Calculated properties

Experiment gives Ag5Ba (P6/mmm) a volume of 22.42 Å³/atom (diffraction). Calculations on Ag5Ba [No. 191] with DFT-LDA yield a volume per atom of 20.8 Å³/atom.

With r2SCAN meta-GGA, we obtain for GaNi2FeN [No. 123] a volume per atom of 10.7 Å³/atom.

With r2SCAN meta-GGA, we obtain for Ga2RhSc [No. 63] a volume per atom of 16.5 Å³/atom.

Calculations on Cs2Cu3TiF12 [P21/c] with r²SCAN+U yield a volume per atom of 15.8 Å³/atom.

With r2SCAN meta-GGA, we obtain for Pt7Ni2 [P-31m] (+0.8% biaxial strain in the (11-20) plane) a volume per atom of 14.7 Å³/atom.

With rev-vdW-DF2, we obtain for La2PBr2 [No. 164] a volume per atom of 31.2 Å³/atom.

Calculations on CsYTe4 [P4/nbm] with r²SCAN+rVV10 yield a volume per atom of 36.8 Å³/atom.

Calculations on AlIn2P2As [No. 156] with HSE06 hybrid DFT yield a volume per atom of 24.7 Å³/atom.

Calculations on SnIr2O7 [P21/c] with r²SCAN+rVV10 yield a volume per atom of 11.4 Å³/atom.

Calculations on BaAg2Br8 [I422] (+2% uniaxial strain along [110]) with SOGGA yield a volume per atom of 30.9 Å³/atom.

Experiment gives KMgF3 (Pm-3m) a volume of 12.70 Å³/atom (diffraction). Calculations on perovskite KMgF3 [Pm-3m] with MS2 yield a volume per atom of 12.6 Å³/atom.

Calculations on Al5PAs4 [No. 166] (+2.4% strain applied along the [0001] axis) with DFT (PBEsol) yield a volume per atom of 17.8 Å³/atom.

With HISS, we obtain for SiTe2 [No. 205] (+1.6% strain applied along the [111] axis) a volume per atom of 25.3 Å³/atom.

Calculations on Ga3InAsSb3 [No. 8] (under 6 GPa pressure) with r2SCAN meta-GGA yield a volume per atom of 21.5 Å³/atom.

Calculations on Bi2SSe2 [No. 12] with DFT-LDA yield a volume per atom of 26.9 Å³/atom.

Calculations on Fe2AgF8 [No. 12] with r²SCAN+U yield a volume per atom of 12.4 Å³/atom.